Simulation summary

At the r2SCAN+rVV10 level, Cs2Gd6N2Te7 in C2/m, no. 12 shows a crystallographic density Dx of 6.26 g/cm³, an energy above the convex hull of competing phases of -6 meV/atom and a cohesive energy of 4.93 eV/atom.
According to r2SCAN+rVV10 and r2SCAN, In2SiTe6 in C2/c has a frequency of the strongest IR mode of 354 cm⁻¹, an intensity of the strongest infrared line of 366 km/mol, a sum of IR intensities of 1691 km/mol and a highest longitudinal-optic (LO) polar mode frequency of 375 cm⁻¹.
At the rigid-ion Morse (force field) level, Zr3GeO8 in P-43m, no. 215 (remark: doubtful: the cell and its end members may not have kept one structure) shows an alloy formation enthalpy from the Pbcn parent compounds GeO2 and ZrO2 of 97.38 meV/atom.
At the r2SCAN+U level, RbBa2PuI8 in P2/m, no. 10 shows a number of 4p electrons per rubidium atom in filled states of 6.0, an occupied Rb 4p band center relative to the valence band maximum of -9.75 eV, a number of 5p electrons per barium atom in filled states of 6.0, an occupied Ba 5p band center relative to the valence band maximum of -12.43 eV, a number of 6d electrons per plutonium atom in filled states of 2.0 and a number of 5f electrons per plutonium atom in filled states of 5.3.
According to HSE06 with spin–orbit coupling, p-type transport in Ba2Ag2HfSe5 in C2/m, no. 12 has an absolute Seebeck coefficient S(T = 600 K) at doping level N = 1e+18 cm⁻³ of 487 μV K⁻¹, an absolute Seebeck coefficient S(T = 600 K) at doping level N = 1e+19 cm⁻³ of 293 μV K⁻¹, an absolute Seebeck coefficient S(T = 600 K) at doping level N = 1e+20 cm⁻³ of 129 μV K⁻¹ and an absolute Seebeck coefficient S(T = 600 K) at doping level N = 1e+21 cm⁻³ of 61 μV K⁻¹.
According to HSE, a Se_C center in Ti3AlC in R-3m, no. 166 (site fraction 1/7) has an electronic density of states near the Fermi level (within about 0.4 eV) of 0.543 states/eV per atom.
According to r²SCAN, Mn2RhIr in Cmmm, no. 65 has a bulk modulus K of 197 GPa.
At the r²SCAN level, La6Au5Sn in Cmmm, no. 65 shows an abs. cross section per particle volume (small sphere in water, 400–700 nm) of 27 μm²/μm³ and an abs. cross section per particle volume (small sphere in water, 700–1350 nm) of 5.6 μm²/μm³.
According to r2SCAN+rVV10 with HSE06 band edges, Sb on Cd's site in KCdSb in P4/nmm (remark: further charges may be stable) has a charge-state transition level (0/+) referenced to the VBM of 0.36 eV and a charge-state transition level (0/+) under the CBM of 0.01 eV.
At the r²SCAN level, NaLi5H4At2 in C222 shows a mean atomic volume of 16 Å3/atom.
At the r²SCAN level, Hf3Mn2Si3 in Cmcm shows a G of 90.4 GPa, a Young's modulus of 222 GPa, a Poisson ratio of 0.23, a crystallographic density Dx of 9.48 g/cm³, a bulk modulus −V(∂P/∂V) of 135 GPa and a universal anisotropy index A^U of 0.71.
At the r²SCAN level, TlEuMo2O8 in P4/nnc (at 300 K) shows a frequency below which phonons contribute 50% of κL of 78 cm⁻¹ and a frequency below which phonons contribute 90% of κL of 321 cm⁻¹.
At the HSE level, the H_i-W_Hf associate in monoclinic hafnium dioxide (remark: shallow levels aren't counted) shows a highest stable charge state of 3 e.
According to HSE06 with spin–orbit coupling, the ZnSe0.625S0.375/Al0.9375In0.0625As interface on GaAs(110) has an Ev(ZnS0.375Se0.625) - Ev(In0.0625Al0.9375As) of -0.742 eV, a calculated band gap of ZnSe0.625S0.375 of 2.407 eV and a calculated band gap of Al0.9375In0.0625As of 1.897 eV.
At the r²SCAN level, K2Zn(SO4)2 in P2_1/c, no. 14 shows a CBM effective mass of 0.59 mₑ.
According to r2SCAN+U, magnesiochromite (magnesium chromite) has a largest sphere-integrated spin magnetic moment of 2.44 μ_B and a relative energy of the lowest-lying non-altermagnetic spin structure (lowest altermagnet taken as zero) of -1.7 meV per magnetic atom. As measured, it has an ordered moment of 2.2 μB (spinel, for Cr).